Simulation summary

HSE06 hybrid DFT run on Pb₅Si₅Sn₆ (space group No. 156) (remark: doubtful: it includes the strain energy of another functional's geometry) finished: formation energy = 0.31 eV/atom
DFT (PBEsol) run on Ge₃Si₆Sn (space group No. 44) finished: formation energy = 0.05 eV/atom
r2SCAN meta-GGA run on Ca₂Cs₃O₆Pa (space group No. 12) finished: formation energy = -2.78 eV/atom
r²SCAN+rVV10 run on AsLaP (space group No. 14) finished: formation energy = -1.25 eV/atom
PET-MAD-S 1.6 (machine-learned potential) run on CdPb₃Se₂Te₂ (space group No. 160) finished: formation energy = -0.45 eV/atom
RPA@r²SCAN run on GeO₃Zn (space group No. 38) finished: formation energy = -1.77 eV/atom
r²SCAN+rVV10 run on scheelite-type CaO₄W finished: formation energy = -2.91 eV/atom; vs measured: formation enthalpy -381.5 kcal/mol (298 K, hydrogen reduction equilibrium)
revPBE+D3 run on hausmannite (Mn₃O₄) (remark: D3 may have made this false) finished: formation energy = -1.62 eV/atom; vs measured: formation enthalpy -1387.8 kJ/mol (298 K)
r2SCAN meta-GGA run on CrF₆Mg (space group No. 148) finished: formation energy = -3.17 eV/atom
r²SCAN+rVV10 run on CuEuLuTe₃ (space group No. 63) finished: formation energy = -1.33 eV/atom
DFT (PBE) run on CdCl2-type NiI2 (space group R-3m) finished: formation energy = -0.13 eV/atom; vs measured: formation enthalpy -96.4 kJ/mol (at 298 K, from a review of thermodynamic data)
r2SCAN meta-GGA run on Cd₂In₃Pt₂ (space group No. 36) finished: formation energy = -0.43 eV/atom
r²SCAN+rVV10 run on Sc₄Se₅ (space group No. 12) finished: formation energy = -1.95 eV/atom
GAM run on C₅H₉I₄Hg₂NO₂ (space group No. 1) (remark: doubtful: it includes the strain energy of another functional's geometry) finished: formation energy = -0.41 eV/atom
DFT (PBEsol) run on BiSc₄SeTe₂ (space group No. 139) finished: formation energy = -1.15 eV/atom
r2SCAN meta-GGA run on Co₆Fe (space group No. 139) finished: formation energy = -0.06 eV/atom